Calculated properties

strontium gallate [Ama2, no. 40] was studied in DFT-HSE06, where its electronic permittivity equals 3.00, its refractive index equals 1.73, its birefringence equals 0.032, its reflectance below the gap equals 0.072 and its electronic polarisability equals 9.80 Å³ per formula unit. Sc<sub>3</sub>BiS<sub>6</sub> [P2<sub>1</sub>/m, no. 11] was studied in DFT-r2SCAN, where its electronic permittivity equals 9.18, its ionic permittivity equals 34.9, its refractive index equals 3.03, its birefringence equals 0.163, its reflectance below the gap equals 0.254 and its electronic polarisability equals 36.7 Å³ per formula unit. Within DFT-HSE06, MnRbHP<sub>3</sub>O<sub>10</sub> [C2/c, no. 15] is found to have an electronic permittivity of 2.57, a refractive index of 1.60, a birefringence of 0.083, a reflectance below the gap of 0.054 and an electronic polarisability of 18.1 Å³ per formula unit. Ba3CaSb2O9 [C2/c] was studied in DFT-HSE06, where its electronic permittivity equals 3.48, its refractive index equals 1.87, its birefringence equals 0.033, its reflectance below the gap equals 0.091 and its electronic polarisability equals 25.2 Å³ per formula unit. Within r2SCAN and r2SCAN+rVV10, PrIn2Cl5 (praseodymium indium chloride) [No. 62] is found to have an electronic permittivity of 4.42, an ionic permittivity of 23.3, a refractive index of 2.10, a birefringence of 0.058, a reflectance below the gap of 0.126 and an electronic polarisability of 28.2 Å³ per formula unit. Within r2SCAN and r2SCAN+rVV10, rock-salt lead polonide is found to have an electronic permittivity of 35.0, a refractive index of 5.92, a birefringence of 0.000, a reflectance below the gap of 0.505, an electronic polarisability of 15.9 Å³ per formula unit and a highest polar longitudinal frequency of 93 cm-1. pyrite-type SiN<sub>2</sub> was studied in DFT-HSE06, where its electronic permittivity equals 5.13, its refractive index equals 2.26, its birefringence equals 0.000, its reflectance below the gap equals 0.150 and its electronic polarisability equals 3.03 Å³ per formula unit. alpha-PbO2-type germanium dioxide was studied in r2SCANh, where its electronic permittivity equals 3.91, its lowest optical vibration at Γ equals 204 cm⁻¹ and its highest vibration at Γ, with the longitudinal shift equals 842 cm⁻¹. Measurements on GeO2 (P42/mnm) find an electronic permittivity of 4.1 (in the basal plane). Within DFT-HSE06, Bi12SiO20 [I23] is found to have an electronic permittivity of 4.98, a refractive index of 2.23, a birefringence of 0.000, a reflectance below the gap of 0.145 and an electronic polarisability of 74.4 Å³ per formula unit. In experiments on it, the electronic permittivity is 5.7 (long-wavelength limit of the refractive index squared) and the refractive index is 2.54. MoMnTeO<sub>6</sub> [P2<sub>1</sub>2<sub>1</sub>2, no. 18] was studied in DFT-HSE06, where its electronic permittivity equals 4.33, its refractive index equals 2.08, its birefringence equals 0.235, its reflectance below the gap equals 0.123 and its electronic polarisability equals 15.1 Å³ per formula unit. HoTeO<sub>3</sub>Cl [Pnma, no. 62] was studied in DFT-HSE06, where its electronic permittivity equals 3.25, its refractive index equals 1.80, its birefringence equals 0.083, its reflectance below the gap equals 0.082 and its electronic polarisability equals 11.8 Å³ per formula unit. Within DFT-HSE06, Fe<sub>2</sub>SrO<sub>4</sub> [P2<sub>1</sub>/c, no. 14] is found to have an electronic permittivity of 3.89, a refractive index of 1.97, a birefringence of 0.062, a reflectance below the gap of 0.107 and an electronic polarisability of 11.8 Å³ per formula unit. Within DFT-HSE06, FeSbS [P21/c] is found to have an electronic permittivity of 19.3, a refractive index of 4.39, a birefringence of 0.629, a reflectance below the gap of 0.396 and an electronic polarisability of 10.1 Å³ per formula unit. europium hydride bromide [P4/nmm, no. 129] was studied in DFT-HSE06, where its electronic permittivity equals 4.28, its refractive index equals 2.07, its birefringence equals 0.018, its reflectance below the gap equals 0.121 and its electronic polarisability equals 7.76 Å³ per formula unit. AlTlSiO<sub>4</sub> [Pnma, no. 62] was studied in DFT-r2SCAN, where its electronic permittivity equals 3.13, its refractive index equals 1.77, its birefringence equals 0.031, its reflectance below the gap equals 0.077, its electronic polarisability equals 10.5 Å³ per formula unit and its highest polar longitudinal frequency equals 1196 cm-1. In experiments on AlTlSiO4 (phase not stated), the refractive index is 1.755 (at 589 nm, least principal value). Within DFT-r2SCAN, La<sub>3</sub>BO<sub>3</sub>S<sub>3</sub> [P-1, no. 2] is found to have an electronic permittivity of 5.25, an ionic permittivity of 10.9, a refractive index of 2.29, a birefringence of 0.068, a reflectance below the gap of 0.154 and an electronic polarisability of 26.9 Å³ per formula unit.